We ran DFT-HSE06 on Cs2YbCdBi2 (P-4m2, No. 115) and found that its computed energy band gap is 0.8 eV.

We ran PBEsol+DMFT on Ti4SnC2Se (P-6m2, No. 187) (at p = 20 GPa) and found that its computed energy band gap is 0.0 eV.

We ran DFT-PBEsol on Ti5Al11 (P4mm) (+1.2% uniaxial strain along [110]) and found that its computed energy band gap is 0.0 eV.

When NiNbO4 (P2/c, No. 13) is calculated with DFT-HSE06, the computed energy band gap is 1.5 eV.

We ran DFT-r2SCAN on HoNiSi2 (Cmcm) (remark: 4f levels left out) and found that its computed energy band gap is 0.0 eV.

We ran DFT-HSE06 on fergusonite YNbO4 (C2/c, No. 15) and found that its computed energy band gap is 5.2 eV. In the lab, it shows a band gap of 4.1 eV.

When Nowotny–Juza LiZnP is calculated with LAK, the computed energy band gap is 2.1 eV. In experiments on LiZnP (F-43m), the band gap is 2.04 eV (optical measurement at room temperature).

When Li3NdHo2Se6 (C2/m, No. 12) is calculated with DFT-r2SCAN (remark: 4f levels left out), the computed energy band gap is 1.9 eV.

We ran DFT-HSE06 on SrBiFeTiO6 (R3, No. 146) and found that its computed energy band gap is 3.6 eV.

When TlCu2SnF8 (P-1, No. 2) is calculated with DFT-HSE06, the computed energy band gap is 0.5 eV.

We ran DFT (LDA) on Ni3N (P-6m2) and found that its computed energy band gap is 0.0 eV. Experiment gives Ni3N (P6322) a band gap of 0 eV (metallic, no gap).

We ran DFT-HSE06 on Tl3VF6 (R-3m, No. 166) and found that its computed energy band gap is 3.6 eV.

When Rb3NbTeS3 (Pnma, No. 62) is calculated with DD-RSH-CAM with spin-orbit coupling, the computed energy band gap is 3.9 eV.

We ran r2SCAN+U+rVV10 on TlCdCo2Br8 (P-1) and found that its computed energy band gap is 0.0 eV.

When BiSc2SbO6 (R3, No. 146) is calculated with DFT-HSE06, the computed energy band gap is 4.3 eV.

When the (100) surface plane of Sr5SSe4 (I4/mmm, No. 139) (4.4 Å thin film) is calculated with DFT-PBEsol, the computed energy band gap is 2.5 eV.

We ran DFT-PBEsol on FePdMn2N (P4/mmm, No. 123) and found that its computed energy band gap is 0.0 eV.

When GaAl5PAs5 (P3m1, No. 156) (-1.2% biaxial strain parallel to (0001)) is calculated with GW (G0W0@r2SCAN), the computed energy band gap is 2.1 eV.

When Mn3Ni2Be20Al5 (C2) is calculated with DFT-r2SCAN, the computed energy band gap is 0.0 eV.

We ran DFT-r2SCAN on GeSi5 (P3m1, No. 156) (at p = 1 GPa) and found that its computed energy band gap is 0.7 eV.

When InAl4As4Sb (Imm2) is calculated with GW (G0W0@r2SCAN), the computed energy band gap is 1.8 eV.

We ran DFT-r2SCAN on Sr2Ni2In (Cmmm) and found that its computed energy band gap is 0.0 eV.

When Cs3Eu2I2Br5 (I4/mmm, No. 139) is calculated with DFT-HSE06, the computed energy band gap is 3.2 eV.

We ran DFT-PBEsol on SrInF6 (Fm-3m, No. 225) (at the lattice parameters of CaInF6) and found that its computed energy band gap is 0.0 eV.